DFT results

| Formula | Space group | Functional | Formation energy from the elements [eV per atom] | experiment |
|---|---|---|---|---|
| hexagonal Gd2O2S | P-3m1 | GGA-PBE | -3.14 | formation enthalpy -1744 kJ/mol (powder, average of compiled experimental values) |
| BaAg2S2 | I4/mmm | GGA-PBEsol | -0.90 | - |
| Ba3SbF4 | P-3m1 | r²SCAN+rVV10 | -3.31 | - |
| ordered PtCd0.5Zn0.5 | I4/mmm | r²SCAN | -0.46 | - |
| TiNbCo4Al2 | R-3m | r²SCAN | -0.52 | - |
| LiAuZn2 | Fm-3m | r²SCAN | -0.38 | - |
| Rb2Pt3Se4 | Fddd | r²SCAN+rVV10 | -0.77 | - |
| Y3SbTe2Cl2 | Cmmm | r²SCAN | -1.90 | - |